DFT results

In the lab, SnNi10P3 (P-3m1) shows a volume of 11.68 Å³/atom (diffraction).
Q: What does r2SCAN meta-GGA give for SnNi10P3 in P-3m1?
A: The atomic volume is 11.4 A^3/atom.

Q: What does r2SCAN meta-GGA give for Fe2Mn2BSb2 in I4/m?
A: The magnetization M is 1.52 Bohr magnetons per atom.

Q: What does Boltzmann equation in r2SCAN+rVV10 give for Li4NpO5 in I4/m?
A: The r2SCAN BTE coherent share of κ_lat at 300 K is 11.49 % and the mean phonon Γ/ω at 300 K (r2SCAN BTE) is 6.91 %.

Q: What does r2SCAN+rVV10 shifted to the HSE06 gap give for ScPuCl6 in C2/m?
A: The photon energy at which the direct absorption coefficient reaches 1 μm⁻¹ is 3.83 eV, the calculated absorption onset relative to the band gap is 0.28 eV, the photon energy at which the direct absorption coefficient reaches 10 μm⁻¹ is 5.36 eV, the 589 nm absorption coefficient due to k-conserving transitions is 0.00 per μm and the maximum theoretical PV efficiency for a 0.5-micrometer-thick absorber (direct absorption only) is 0.3 %.

Task: estimate the r2SCAN+rVV10 with HSE06 band edges result for SrS(100) [Fm-3m] deposited on Cu2CdSiTe4(001) [I-42m].
Answer: ΔEv (SrS relative to Cu2CdSiTe4) -1.50 eV and ΔEc (SrS relative to Cu2CdSiTe4) 0.77 eV

Q: What does r2SCAN+rVV10 give for GaMg2AgSe4(101) surface in I-42m (top layer a half-occupied layer of Ag, then Se, from the bulk band edges)?
A: The surface ionization potential is 5.98 eV.

Q: What does r2SCAN meta-GGA give for Sn2GeF6 in P-1?
A: The effective mass of holes in a direction inclined at 18° to [1−1−1] is 1.2 mₑ, the effective mass of holes in a direction inclined at 18° to [1−11] is 1.9 mₑ and the effective mass of holes in a direction inclined at 3° to [110] is 7.9 mₑ.

Task: estimate the r2SCAN meta-GGA result for Hf3ScC2Te2 in P-3m1 (ordering with P-3m1 symmetry, 17% of pairs unlike).
Answer: calculated energy band gap 0.00 eV

Task: estimate the DFT (PBEsol) result for a Si dopant on an Al site in Al3Pd2Ce in P6/mmm (Si doping level: 16.7%).
Answer: maximum local spin moment 0.341 Bohr magnetons and spin polarisation near the Fermi level 30.81 %

Q: What does a dielectric-dependent hybrid + spin-orbit coupling give for YAl0.5In0.5O3/Sr0.5Pb0.5TiO3, coherently strained to (001)-oriented SrTiO3 (remark: this method failed a lab check: barrier for electrons)?
A: The ΔEc (Sr0.5Pb0.5TiO3 relative to YAl0.5In0.5O3) is -2.419 eV.

Task: estimate the r2SCAN meta-GGA result for alpha-hafnium oxide phosphate (300 K).
Answer: frequency at 50% cumulative lattice thermal conductivity 61 cm-1 and frequency at 90% cumulative lattice thermal conductivity 139 cm-1

Q: What does r2SCAN meta-GGA give for Ga3N2 in I-4m2?
A: The calculated energy band gap is 0.00 eV.

Task: estimate the HSE06 hybrid DFT result for a W-on-Te antisite in W2BaTeO9 in P2_1 (remark: further charges may be stable).
Answer: (+2/+1) CTL above the VBM 3.18 eV, (+2/+1) CTL below the CBM 1.43 eV, (+1/0) CTL above the VBM 3.54 eV, (+1/0) CTL below the CBM 1.07 eV and (0/−2) CTL above the VBM 4.14 eV

Q: What does r2SCAN with HSE06 band edges give for a F dopant on an O site in ScY3O6 in Cmc2_1 (8b site (0.16, 0.01, 0.27), under growth conditions most favorable to the defect) (remark: further charges may be stable)?
A: The E_f(q = +1, EF = E_VBM) is -4.35 eV.

Q: What does r2SCAN meta-GGA give for CoYbC2 in Amm2?
A: The Im ε_inter at ħω = 3 eV is 10 and the Im ε_inter at ħω = 5 eV is 5.6.

Task: estimate the rev-vdW-DF2 result for buetschliite (K2CaC2O6).
Answer: E_form -2.15 eV per atom

Task: estimate the r2SCAN meta-GGA result for Sc2Mo3Ge4 in Pnma.
Answer: atomic volume 16.5 A^3/atom

Task: estimate the HSE06 hybrid DFT result for Sc7Au6AgO14 in P6_3/m.
Answer: calculated fundamental gap including spin–orbit effects 2.94 eV

Task: estimate the r2SCAN meta-GGA result for IrCrCe2P2O2 in P-4m2.
Answer: dNN(Ce–O) 2.33 angstrom, dNN(Cr–P) 2.37 angstrom and dNN(Ir–P) 2.37 angstrom

Task: estimate the r2SCAN meta-GGA result for La4ZnSi in F-43m.
Answer: average volume of lanthanum atoms by Bader partitioning 29.7 Å³, average volume of zinc atoms by Bader partitioning 30.6 Å³ and average volume of silicon atoms by Bader partitioning 32.7 Å³

Q: What does r2SCAN meta-GGA give for GaSc3O4 in R3?
A: The atomic volume is 12.8 A^3/atom.

Q: What does mBEEF give for hP16-tungsten triboride?
A: The density of states N(E) averaged over approximately EF ± 0.4 eV is 0.080 states/eV per atom.

Task: estimate the r2SCAN+D3(BJ)-ATM+SOC result for PtSSe in C2/m (+2.4% biaxial strain in the (100) plane).
Answer: atomic volume 22.1 A^3/atom

Q: What does r2SCAN meta-GGA give for amorphous Fe–Hf–B alloy (72 at.% Fe, 12 at.% Hf and 16 at.% B) (remark: a learned potential made the glass)?
A: The vibrational specific heat (harmonic, T = 100 K) is 0.193 J/(g K), the vibrational specific heat (harmonic, T = 150 K) is 0.264 J/(g K), the vibrational specific heat (harmonic, T = 200 K) is 0.305 J/(g K), the vibrational specific heat (harmonic, T = 250 K) is 0.331 J/(g K), the vibrational specific heat (harmonic, T = 300 K) is 0.347 J/(g K) and the vibrational specific heat (harmonic, T = 400 K) is 0.365 J/(g K).